Calculated properties

SnCd<sub>4</sub>Mg<sub>11</sub>Te<sub>16</sub> (I-42m) / HSEsol / theoretical band gap: 1.51 eV
FeVB<sub>2</sub>O<sub>6</sub> (P2/c) / spin-polarised G₀W₀@HSE06 (with PBEsol+U's spin-orbit coupling added) / splitting of the conduction edge between the spins by G0W0 from HSE06 with spin-orbit coupling: 0.00 eV / band gap by G0W0 from HSE06 with spin-orbit coupling: 3.30 eV / margin from the conduction edge up to the lowest empty d level by G0W0 from HSE06 with spin-orbit coupling: 0.00 eV
BiYNa<sub>2</sub>Te<sub>4</sub> (P2/m), +1% (100) biaxial strain / WC / theoretical smallest direct gap: 1.439 eV
WAc<sub>3</sub>O<sub>6</sub>Cl<sub>3</sub> (P6<sub>3</sub>/m) / r²SCAN / energy above hull: 0.0 meV/atom / cohesive energy: 6.29 eV/atom / density: 7.81 g/cm³ / formation energy with spin-orbit coupling: -3.247 eV/atom
Zn2(SeO4)(TeO3) (P21) / r²SCAN (remark: signs depend on the cell's orientation) / Pockels coefficient (r32): 3.69 pm/V / Pockels coefficient (r22): -3.18 pm/V / Pockels coefficient (r43): 1.66 pm/V / Pockels coefficient (r61): -1.15 pm/V / Pockels coefficient (r41): 0.99 pm/V / Pockels coefficient (r52): 0.98 pm/V
Ga<sub>3</sub>FeZr<sub>3</sub>Ge<sub>2</sub> (P-62m) / r²SCAN / net moment: 0.00 μB per atom
Ga<sub>2</sub>InBSb<sub>3</sub>P (Cm) / PET-OMAD-S (machine-learned potential) / lowest optical phonon at the zone centre (negative if imaginary): 28.04 cm⁻¹
Zn<sub>4</sub>BiKO<sub>7</sub> (P6<sub>3</sub>mc) / HSE06 / theoretical band gap: 1.52 eV
Ba2ZnBiAs (Cmc21) / r²SCAN+rVV10 / field gradient Vzz (Zn): -3.46 ×10²¹ V/m² / field gradient's asymmetry (Zn): 0.51 / quadrupole coupling size (Zn): 10.2 MHz / highest NQR line (Zn): 2.93 MHz / field gradient Vzz (Bi): -61.0 ×10²¹ V/m² / field gradient's asymmetry (Bi): 0.55
Sn<sub>2</sub>Hg<sub>3</sub>K<sub>2</sub>S<sub>8</sub> (Aea2) / LDA / volume: 25.6 Å³ per atom [measured: volume 27.20 Å³/atom (293 K, diffraction)]
AlGaSe<sub>2</sub> (Pnma) / PBEsol / energy of formation: -0.59 eV per atom
Al<sub>2</sub>Cu<sub>2</sub>PdIrTi<sub>2</sub> (P-4m2) / r²SCAN / states at Fermi level with spin-orbit coupling: 0.55 per eV per atom